DFT results

orthorhombic Cs₂AlF₅ in Pmn2₁ by HSE06 → theoretical least direct gap 8.12 eV, theoretical band gap with spin-orbit coupling 8.08 eV
LaOCl(001) on top of Ru(10-10) by r²SCAN+rVV10 (remark: this method missed its lab check) → electronic permittivity of the film along the normal 3.95
non-crystalline Ge₃₃.₃₃O₆₆.₆₇, phosphorus incorporated on the oxygen site (P_O), arithmetic mean over sites by HSE06 (remark: this method missed its lab check; a learned potential made the glass; often inside a band) → vertical level above valence band (charge 0 to -1) 5.24 eV, vertical level below conduction band (charge 0 to -1) -0.03 eV
orthorhombic ZrFe₃Ge₂ in Pmmn by r²SCAN → bulk modulus 134 GPa
cubic K₂Ir₃O₉ in I23 by HSE06 → sizes of the largest moments within atomic spheres (Ir) 0.76 μB, sizes of the largest moments within atomic spheres (O) 0.19 μB
trigonal HfVCl₆ in P-31c by r²SCAN+U+rVV10 → energy above hull 0.0 meV/atom, density 3.75 g/cm³, formation energy with spin-orbit coupling -1.925 eV/atom
monoclinic Au₃InBi in P2₁/m by r²SCAN → volume 22.1 Å³/atom
rhombohedral Lu₂Zn₁₇ in R-3m by r²SCAN → volume 15.2 Å³/atom; vs experiment: volume = 15.85 Å³/atom (diffraction)
orthorhombic CuPdO₂ in Pmna by r²SCAN → energy of formation -0.71 eV/atom
orthorhombic MnMoPtNi in Pmmm, constrained to the VMoPtNi lattice by PBEsol+DMFT → largest lasting moment of a d shell in the paramagnet 1.783 μB, largest instantaneous moment of a d shell 2.648 μB, mass enhancement of the quasiparticles 2.816
rhombohedral TlInSeS in R3m by r²SCAN → net moment 0.00 μB/atom
rhombohedral ZnNi₂IrO₆ in R3 by r²SCAN+U → net moment 0.10 μB/atom
orthorhombic ZrSPo in Pnma by r²SCAN+rVV10 → volume 28.4 Å³/atom
YAg5Cl8 in I-4 by r²SCAN+SOC → valence spin splitting 20 meV, conduction spin splitting 0.00 meV
monoclinic AgGa₂ZrO₆ in P2₁/m by r²SCAN → density 6.09 g/cm³, energy above competing phases 216 meV/atom, cohesive energy 5.13 eV/atom, states at Fermi level 0.15 per eV per atom
In3AlF6 in Fmmm by r²SCAN → energy above hull 110 meV/atom, cohesive energy 4.17 eV/atom, density 4.72 g/cm³
MoMnRhSi in F-43m by r²SCAN → states at the Fermi level 0.31 per eV per atom
monoclinic Al₂B₄AsP₃Sb₂ in Cm by RPA@r²SCAN → energy of mixing from AlB2P2Sb and AlB2As2Sb in the P3m1 structure -26.95 meV/atom
tetragonal AgH₄F₅ in I4₁/a by r²SCAN → field gradient Vzz (Ag) -0.75 ×10²¹ V/m², field gradient's asymmetry (Ag) 0.00, field gradient Vzz (H) 2.77 ×10²¹ V/m², field gradient's asymmetry (H) 0.01, quadrupole coupling size (H) 0.192 MHz, highest NQR line (H) 0.144 MHz
rhombohedral EuSc(BO₃)₂ in R-3 by r²SCAN → electron mass (in the ab plane) 9.9 m_e, electron mass (along c) 16 m_e
LaNi in Cmcm by optB86b-vdW → volume 22.2 Å³/atom
rhombohedral Nb₃WS₈ in R3m by r²SCAN+rVV10 → volume 19.2 Å³/atom
cubic ScIrPdZn in F-43m by r²SCAN → interband ε2 (3 eV) 9.1, interband ε2 (5 eV) 12
tetragonal ordered Ta₂Si₀.₇₅Ge₀.₂₅ in P422 by OFR2 → volume 16.0 Å³/atom
rhombohedral CuAl₄As₂ in R-3m by r²SCAN → volume 20.0 Å³/atom
orthorhombic MnCo₅ in Cmmm by r²SCAN → energy of formation 0.00 eV/atom
tetragonal TaNbGe₂As₂ in P4mm by r²SCAN → permittivity at 633 nm (ε1) 20, permittivity at 633 nm (ε2) 16
tetragonal InO in I4/mmm by r²SCAN → hole mass (in the ab plane) 4.9 m_e, hole mass (along c) 0.12 m_e
SrCuScTe2S in Cmcm by r²SCAN → shear modulus 32.9 GPa, Young's modulus 81.9 GPa, Poisson ratio 0.24, density 5.36 g/cm³, hydrostatic bulk modulus 52.9 GPa, universal anisotropy index 0.14
orthorhombic Ca₃Zn₁₁ in Immm by r²SCAN → absorption of a small sphere in water (400 to 700 nm) 15 μm²/μm³, absorption of a small sphere in water (700 to 1350 nm) 3.3 μm²/μm³
Ca2Zn7Al in P-4m2 by r²SCAN → reflectance (450 nm) 52 %, reflectance (550 nm) 70 %, reflectance (633 nm) 70 %, reflectance (650 nm) 71 %
cubic BaF₂, chlorine incorporated on the fluorine sublattice (Cl_F) by r²SCAN with HSE06 band edges (remark: further charges may be stable) → transition level above valence band (0/-1) 8.57 eV, transition level below conduction band (0/-1) 0.19 eV